Computed values

## Ni6IrPt (space group P4/mmm)
r²SCAN results
heat of formation: -0.03 eV/atom

## tetragonal Ca2SrHf2O7 (space group I4/mmm)
MS2 results
remark: doubtful: it includes the strain energy of another functional's geometry
heat of formation: -3.40 eV/atom

## hexagonal FeNiSi (space group P6_3/mmc)
r²SCAN results
heat of formation: -0.34 eV/atom

## tetragonal ordered Zr0.5Ti0.5O2 (space group I-4m2)
GGA-PBEsol results
heat of formation: -3.28 eV/atom
observed: ZrTiO4 (alloy, Pbcn): formation enthalpy -2024 kJ/mol (298 K, oxide-melt solution calorimetry)

## orthorhombic SrPd2Al (space group Pmmn)
GGA-PBEsol results
heat of formation: -0.73 eV/atom

## LaOs4Sb12 (space group Im-3)
r2SCAN, corrected for spin-orbit coupling results
heat of formation: -0.25 eV/atom

## orthorhombic Sr2AuGeSi2 (space group Fmmm)
r²SCAN results
heat of formation: -0.70 eV/atom

## LaDyNi4Ga2 (space group P-6m2)
GGA-PBEsol results
heat of formation: -0.52 eV/atom

## CsCl-type TlBr (space group Pm-3m)
r2SCAN+D4 results
heat of formation: -0.98 eV/atom
observed: formation enthalpy -41.4 kcal/mol (single crystal, 298 K)

## CoCuAl4 (space group R-3m)
MACE-MPA-0 (machine-learned potential) results
heat of formation: -0.26 eV/atom

## hexagonal Hf2BSb (space group P6_3/mmc)
r²SCAN results
heat of formation: -0.71 eV/atom

## In2Ga3P4As (space group Cm)
MACE-MPA-0 (machine-learned potential) results
heat of formation: -0.32 eV/atom

## monoclinic ordered Ga0.6Al0.4As (space group C2/m)
DFT-LDA results
remark: doubtful: it includes the strain energy of another functional's geometry
heat of formation: -0.14 eV/atom

## alpha-CoI2 (space group P-3m1)
r2SCAN, corrected for spin-orbit coupling results
heat of formation: -0.24 eV/atom
observed: formation enthalpy -21 kcal/mol (CdI2 type, 298 K)

## monoclinic GeIrTe (space group P2_1)
r²SCAN results
heat of formation: -0.35 eV/atom

## monoclinic GaAl4BAs6 (space group Cm)
PET-MAD-S 1.6 (machine-learned potential) results
heat of formation: -0.39 eV/atom

## trigonal Ti10Ga6C (space group P-31m)
r²SCAN results
heat of formation: -0.59 eV/atom

## orthorhombic La2Fe25P12 (space group Pbam)
r²SCAN results
heat of formation: -0.40 eV/atom

## orthorhombic Cs2HgClBr3 (space group Immm)
DFT-LDA results
heat of formation: -1.61 eV/atom

## tetragonal NiIrZn (space group I4mm)
r²SCAN results
heat of formation: -0.09 eV/atom

## tetragonal YAg3Sb2 (space group P4/nmm)
r2SCAN+rVV10 results
heat of formation: -0.47 eV/atom

## cubic GdB6 (space group Pm-3m)
r2SCAN+D4 results
heat of formation: -0.51 eV/atom

## triclinic Sr2La2MgTi3O12 (space group P1)
r²SCAN results
heat of formation: -3.49 eV/atom

## monoclinic Cu2Ag7 (space group C2/m)
r²SCAN results
heat of formation: 0.05 eV/atom

## monoclinic Hf3CoGa3 (space group C2/m)
r²SCAN results
heat of formation: -0.52 eV/atom

## rhombohedral HgInAsSe (space group R3m)
r²SCAN results
heat of formation: -0.35 eV/atom

## NbFeAl (space group Amm2)
r²SCAN results
heat of formation: -0.30 eV/atom

## tetragonal MgPd2Ga (space group P4/mmm)
SevenNet-0 (machine-learned potential) results
heat of formation: -0.73 eV/atom

## trigonal Ni2ZnGe2 (space group P-3m1)
r²SCAN results
heat of formation: -0.20 eV/atom

## monoclinic Co3RhAs4 (space group Pm)
r²SCAN results
heat of formation: -0.26 eV/atom

## tetragonal ordered Sr0.5Ca0.5NiO2 (space group I4/mmm)
r²SCAN results
heat of formation: -2.03 eV/atom

## tetragonal NbCu3 (space group P4/nmm)
r2SCAN+SOC results
heat of formation: 0.04 eV/atom